Calculated properties

At the SevenNet-0 (machine-learned potential) level, Hg2Cd6S7Se (space group P3m1) shows a volume per atom of 27.0 Å³ per atom.
At the r²SCAN+U level, SrNiF4 (space group Cmcm) shows a first-neighbor distance r(Ni–F) of 1.95 Å and a first-neighbor distance r(Sr–F) of 2.48 Å.
At the r²SCAN level, SrAg6O4 (space group Pnna) (evaluated at temperature T = 300 K) shows an intragranular κ_lat along the a axis (grain size 100 nm) of 0.56 W m-1 K-1, a κL along b in a single 100 nm grain of 0.63 W m-1 K-1 and a lattice thermal conductivity along the c axis within a single 100 nm grain of 0.66 W m-1 K-1.
According to HSE06, trinickel aluminide (space group Fm-3m) has a D(E) averaged from about 0.2 eV below to about 0.2 eV above EF of 0.361 states/eV per atom and an average electron speed at the Fermi level of 5.397 10⁵ m/s.
At the r²SCAN level, MnPd5Ga (space group P4/mmm) shows a bulk elastic modulus of 150 GPa.
At the r²SCAN+rVV10 level, CsBiO3 (space group P63/mmc) shows a formation energy per atom of -1.18 eV per atom.
According to r²SCAN, MnIr2Te6(001) surface (space group C2/m) (terminated by half a plane of Mn over Te) has an E_vac − EF of 5.00 eV.
According to r²SCAN, amorphous Ni–W–B alloy (50 at.% Ni, 30 at.% W and 20 at.% B) (remark: a learned potential made the glass) has a density of 12.8 g/cm3.
According to r²SCAN, BaAl2Ti2O8 (space group P-3) (evaluated at temperature T = 300 K) has a phonon frequency below which 50% of the heat is carried of 65 cm-1 and a phonon frequency below which 90% of the heat is carried of 280 cm-1.
At the r²SCAN+rVV10 level, Cr(110) on HfSiO4(101) (zircon structure) (remark: this method failed a lab check: a work of adhesion's change between two substrates) shows an ideal work of separation of 1.52 J/m², an adhesion energy Wad (capped at twice the metal's surface energy) of 1.52 J/m² and a wetting angle of 121 deg.
According to HSE06, BaSi7P10 (space group P1) has a calculated Eg^dir of 1.44 eV.
According to r²SCAN, Ba3Pd3Sn (space group Cmcm) has a formation energy per atom of -0.65 eV per atom.
According to r²SCAN, LaSe deposited on α-Ga2O3(0001) has an energy per unit interface area of -2.34 J/m².
At the LDA level, VGeBi (space group I4mm) shows a D(E) averaged from about 0.2 eV below to about 0.2 eV above EF of 0.807 states/eV per atom and an average electron speed at the Fermi level of 3.866 10⁵ m/s.
At the r²SCAN+rVV10 level, Tl2Cu2UTe4 (space group C2/m) shows a calculated band gap with SOC of 0.00 eV.
At the GGA-PBEsol level, HfV3P2 (space group I4mm) shows a wavenumber of the lowest-lying optical phonon at the Brillouin zone centre (negative if imaginary) of 127.5 cm-1.
At the vdW-DF level, MgSc2C (space group R-3m) (cell parameters taken from MgSc2O) shows a calculated VBM–CBM gap of 0.00 eV.
At the r²SCAN level, Cu2O(SO4) (space group Pnnm) shows a dE_g/dP of 28.0 meV/GPa, a calculated bandgap volume deformation potential αV of -1.55 eV, a calculated derivative of the smallest direct gap with respect to ln V of -1.74 eV, a normalized volume derivative of the magnetic moment, (V/M)(dM/dV) of -0.08 and a bulk modulus of 55.2 GPa.
At the r²SCAN level, VSn2(001) surface (space group Fddd) (terminated by 2 Sn over Sn and 2 V) shows an E_vac − EF of 4.56 eV.
According to r²SCAN with the gap of HSE06, with independent particles, Na2AgPS4 (space group I-42m) has an imaginary part of the film's refractive index at 193 nm of 1.45 and a real part of the film's complex refractive index at 193 nm of 2.69.
At the r²SCAN level, Ba3EuPa2O9 (space group C2) shows a Eu atomic magnetic moment μ(Eu) of 6.55 μB and a Pa atomic magnetic moment μ(Pa) of 0.07 μB.
According to r²SCAN, Cs2MnH6 (space group P63mc) has a hull distance of 12 meV/atom, an atomization energy per atom of 2.28 eV per atom and a density of 3.20 g/cm3.
According to RPBE, the (110) surface of HgBeS2 (space group I-42d) has a DFT-RPBE adsorption energy E_ads of H of 0.80 eV.
At the r²SCAN+U level, MnPdIrO6 (space group P-31c) shows a density of states at the Fermi level of 0.15 per eV per atom.
At the r²SCAN level, molybdenum (space group Im-3m) (evaluated at temperature T = 300 K) (remark: metallic, and in good metals electrons carry most of the heat; the lattice part leaves out scattering by electrons, so may be too high) shows an electronic thermal conductivity κe at 300 K estimated using the Wiedemann-Franz law of 130 W m-1 K-1, a lattice heat conductivity of 91 W m-1 K-1, an isotopically pure κph of 320 W m-1 K-1, a κL at 100 nm grain size of 45 W m-1 K-1, a lattice thermal diffusivity of 37 mm²/s, an isochoric volumetric heat capacity of 2.46 MJ/(m³ K) and an anharmonic linewidth/frequency (heat-capacity-weighted, %) of 0.079. As measured, it has a thermal conductivity of 142 W/(m K) (>99% purity).
According to r²SCAN+U+rVV10, LiCo2Cl6 (space group C2/c) has a first-neighbor distance r(Co–Cl) of 2.18 Å and a first-neighbor distance r(Li–Cl) of 2.48 Å.
According to r²SCAN, K4Mo2O6S2·3H2O (space group C2/c) has a density of 2.48 g/cm3, an energy relative to competing phases of -1 meV/atom and an atomization energy per atom of 4.24 eV per atom.
According to G0W0+BSE, PbN3Br (space group P21/m) (cell parameters taken from PbN3Cl) has a binding energy E_bind of the lowest momentum-direct exciton of 0.615 eV, an energy of the lowest optically active exciton of 3.878 eV, a strong-absorption onset (α = 10 μm⁻¹) of 3.728 eV, a R(589 nm) of 18.38 % and a refractive index at 589 nm of 2.501.
According to r²SCAN, ScHfCoSi2 (space group C2/m) has a first-neighbor distance r(Co–Si) of 2.24 Å, a first-neighbor distance r(Sc–Si) of 2.68 Å and a first-neighbor distance r(Hf–Si) of 2.72 Å.
At the r²SCAN level, Ag2MgGeO4 (space group I-4) shows a max. EO coefficient rij of 9.15 pm/V, a maximum n³r of 78.5 pm/V and a largest electro-optic n³r normalised to the permittivity along the field of 7.54 pm/V.
According to r²SCAN shifted to the HSE06 gap, barium fluoride (space group P-62m) has a long-wavelength refractive index of 1.56, an electronic part of the relative permittivity (εel) of 2.43, a refractive index at 589 nm of 1.57, an optical birefringence (λ → ∞) of 0.009, a birefringence at a wavelength of 589 nm of 0.009 and a Vd of 90. Measurements on BaF2 (Fm-3m) find a refractive index of 1.472 (powder, at 589 nm, grain immersion) and an electronic permittivity of 2.1.
According to r²SCAN+U+rVV10, Cu2NiO4 (space group C2/c) has a bulk elastic modulus of 155 GPa.